First-principles data

Compound & Space group & System & Functional & Calculated bandgap [eV] & expt. \\
\hline
Y2TiSnO7 & Imma & - & r²SCAN & 3.39 & - \\
antiperovskite Mg$_3$NSb & - & - & DFT-LDA & 0.77 & Mg3NSb (Pm-3m): smallest direct gap = 1.3 eV (film, 295 K, optical absorption onset) \\
BaSnN$_2$ & I$\bar{4}$2d & - & HSE & 2.51 & - \\
double perovskite Ca$_2$FeWO$_6$ & - & - & HSE & 2.15 & - \\
Ta$_2$IrNi$_8$ & C2/m & +1.5% biaxial strain in the (001) plane, other dimensions held & GGA-PBEsol & 0.00 & - \\
Na$_2$BaCeCl$_8$ & P2/m & - & HSE & 1.55 & - \\
Cs$_3$Au$_3$Bi$_2$ & Cmce & - & HSE & 1.52 & - \\
α-GeSe & Pnma & -0.75% uniaxial strain along [010] & DD-RSH-CAM & 1.25 & unstrained GeSe (orthorhombic, Pnma): band gap = 1.16 eV \\